Simulation summary

Formula, Space group, System, expt., Method, Remark, Result
orthorhombic RaAl₄S₇, Pmn2₁, at 600 K, -, r²SCAN, -, percentage ratio of third-order to harmonic forces under classical thermal sampling 24; percent 4-phonon contribution to τ⁻¹ of heat-carrying phonons 22; percentage of κ_lat carried by phonon coherences 35
rhombohedral CuCoO₃, R3̄, -, -, r2SCAN+U, -, energy above the hull (EAH) 86 meV/atom; mass density 6.29 g/cc
rhombohedral Cs₂ThW₃O₁₂, R3̄m, -, -, r2SCAN shifted to the HSE06 gap with spin–orbit coupling, -, optical absorption edge at 1 μm⁻¹ (direct transitions only) 3.92 eV; calculated onset energy in excess of the band gap E_g 0.73 eV; optical absorption edge at 10 μm⁻¹ (direct transitions only) 4.44 eV; absorption coefficient at 589 nm from direct transitions 0.00 per μm; photovoltaic efficiency limit of a 0.5 μm film from direct optical transitions 0.3 %
monoclinic ScCrMnC₂, C2/m, -, -, r²SCAN, -, ⟨V_Bader⟩(Sc) 10.5 Å^3; ⟨V_Bader⟩(Cr) 10.4 Å^3; ⟨V_Bader⟩(Mn) 9.7 Å^3; ⟨V_Bader⟩(C) 13.0 Å^3
monoclinic Ni₄O(PO₄)₂, P2₁/c, -, -, r2SCAN+U, the magnetic order is undecided, magnetic moment per atom 0.27 μB per atom
tetragonal Pb₉TiO₁₁, P4, -, -, "r2SCAN+rVV10 with the gap of HSE06, with independent particles", -, max. principal optical refractive index extrapolated to zero photon energy 2.51; single-oscillator energy E_0 5.8 eV
rhombohedral Sc₄Zn₃Si, R3̄m, -, -, r²SCAN, -, absorptive part of the interband relative permittivity at 3 eV 14; absorptive part of the interband relative permittivity at 5 eV 9.1
rhombohedral Na₄Ba₃SrTi₄Ta₄O₂₄, R3m, -, -, "at 0 K, r2SCAN+rVV10", -, largest linear electro-optic coefficient at constant strain 100.22 pm/V; clamped n³r along the optimal direction 1171.4 pm/V; maximum clamped n³r/ε (ε along the applied field) 7.04 pm/V
cadmium selenide (101̄0) covered by titanium, -, -, -, r2SCAN with HSE06 band edges, this method failed a lab check: a barrier's change between two contacts on one III–V crystal; this method failed a lab check: a barrier's change between two nitrides or other such compounds on Si or Ge, electron injection barrier -0.280 eV; hole injection barrier 1.70 eV
trigonal InB₃P₃Sb, P3m1, -, -, GGA-PBEsol, -, calculated VBM–CBM gap 0.00 eV
NbVW2, Fm-3m, -, -, r²SCAN, -, density of electronic states g(E) within roughly 0.2 eV on either side of the Fermi level 0.764 states/eV per atom; Fermi velocity averaged over the Fermi surface 5.994 10⁵ m/s; G_H 62.36 GPa; VRH-averaged elastic modulus E 172.7 GPa; C11 381.4 GPa; C12 182.7 GPa
trigonal Sr₃RhTi₂O₉, P3̄m1, -, -, r²SCAN, -, absorptive part of the interband relative permittivity at 0.5 eV 0.27; absorptive part of the interband relative permittivity at 0.75 eV 0.07; absorptive part of the interband relative permittivity at 1 eV 0.02; absorptive part of the interband relative permittivity at 1.25 eV 0.12; absorptive part of the interband relative permittivity at 1.5 eV 0.56; absorptive part of the interband relative permittivity at 2 eV 1.8
monoclinic Rb₂(H₃PO₄)(SeO₄), Pc, -, -, r²SCAN, -, energy above the hull (EAH) 0.0 meV/atom; cohesive energy of the solid 4.08 eV atom⁻¹; mass density 3.12 g/cc
Ni8RuPt2, P-1, -, -, r2SCAN with spin–orbit coupling, -, m_L(Ru) with the spin axis along [−0.71 1 0.08] 0.032 μ_B; m_L(Pt) with the spin axis along [−0.71 1 0.08] 0.100 μ_B; m_L(Ru) with the spin axis along [1 0.78 0.33] 0.033 μ_B; m_L(Pt) with the spin axis along [1 0.78 0.33] 0.098 μ_B
triclinic C₈H₁₄N₄O, P1̄, -, -, r2SCAN+rVV10, -, shear modulus G 6.2 GPa; Young's modulus (Y) 15.9 GPa; Poisson coefficient 0.28; mass density 1.34 g/cc; bulk modulus 11.2 GPa; universal anisotropy factor A_U 3.9
monoclinic Al₄N₂PSb, Pm, +1% uniaxial strain along [001], -, BLYP, -, V/N 17.2 Å³ per atom
rhombohedral Fe₆CoPd, R3̄m, -, -, r²SCAN, -, magnetic moment per atom 2.38 μB per atom
orthorhombic Ag₃AuZn₃, Cmmm, -, -, r²SCAN, -, Bader partial charge averaged over Ag sites -0.09 e; Bader partial charge averaged over Au sites -0.77 e; Bader partial charge averaged over Zn sites 0.35 e
Cu2Tl2SiGeSe8, C2, on the lattice of Cu2In2SiGeSe8, -, vdW-DF2, -, calculated VBM–CBM gap 0.40 eV
cubic Mn₃Co₈Si₅, Pm3̄m, -, -, r²SCAN, -, optical absorption per unit volume of a small spherical particle in water between 400 and 700 nm 8.5 μm²/μm³; optical absorption per unit volume of a small spherical particle in water between 700 and 1350 nm 9.0 μm²/μm³
NaCa4AgSn2, R-3m, -, -, HSE, -, calculated VBM–CBM gap 0.00 eV
cubic K₃AuO, Pm3̄m, holes, -, HSE06 with spin–orbit coupling, -, Seebeck coefficient S at T = 300 K and doping concentration 1e+18 cm⁻³ 787 μV/K; Seebeck coefficient S at T = 300 K and doping concentration 1e+19 cm⁻³ 589 μV/K; Seebeck coefficient S at T = 300 K and doping concentration 1e+20 cm⁻³ 392 μV/K; Seebeck coefficient S at T = 300 K and doping concentration 1e+21 cm⁻³ 206 μV/K
monoclinic SrPuH₂Cl₈, C2/m, -, -, r2SCAN+rVV10 shifted to the HSE06 gap, -, n_∞ 1.72; ε_inf 2.96; 589 nm refractive index 1.76; birefringence Δn at long wavelengths 0.135; birefringence value (Δn) at λ = 589 nm 0.151; optical absorption edge at 1 μm⁻¹ (direct transitions only) 3.47 eV
rhombohedral Al₂O₃, R3̄, -, Al2O3 (R-3c): band gap = 8.8 eV; Al2O3 (phase not stated): band gap = 9.0 eV (bulk), HSE, -, calculated minimum vertical gap between the valence and conduction bands 7.90 eV; calculated electronic band gap E_g with SOC included 7.87 eV
La5Ge3, P63/mcm, -, -, r²SCAN, -, bulk modulus 52 GPa
tetragonal Ti₂IrPdCu₂Ga₂, P4̄m2, -, -, r²SCAN, -, bulk modulus B_0 177 GPa
trigonal SrHfTeO₆, P3̄1c, -, -, r²SCAN, -, closest Te–O contact distance 1.93 Å; closest Hf–O contact distance 2.09 Å; closest Sr–O contact distance 2.56 Å
alpha-quartz SiO₂, P3₂21, C_O-C_O associate, -, r²SCAN, -, E_bind for (C_O-C_O)⁰ formed from C_O⁰ + C_O⁰ (positive = bound) 4.40 eV; E_bind for (C_O-C_O)⁻ formed from C_O⁻ + C_O⁰ (positive = bound) 3.62 eV
"cubic Laves phase ScNi₂(100)/α-W(100), lattice match 3", -, -, -, r2SCAN+rVV10, -, work of interfacial separation 5.22 J m-2; shortest interatomic distance across the interface 2.40 Å; Φ(ScNi₂) − Φ(W) -0.0543 eV
orthorhombic Ca₂Ni₂Al, Immm, -, -, GGA-PBEsol, -, V/N 19.1 Å³ per atom
V4Ni15Cu, P4/mmm, -, -, r²SCAN, -, V/N 10.9 Å³ per atom
"Si₀.₅₉₅N₀.₄₀₅:H glass (16 at.% H, ρ = 2.310 g/cm³)", -, -, -, r2SCAN+rVV10, a learned potential made the glass, electronic contribution to the dielectric constant 6.67; ε(0) 9.70